DFT results

Experiment gives CaNiVO(PO4)2 (Pnma) a volume of 11.89 Å³/atom (diffraction). When CaNiVO(PO₄)₂ (Pnma) is calculated with r2SCAN+U, the volume is 12 Å³ per atom.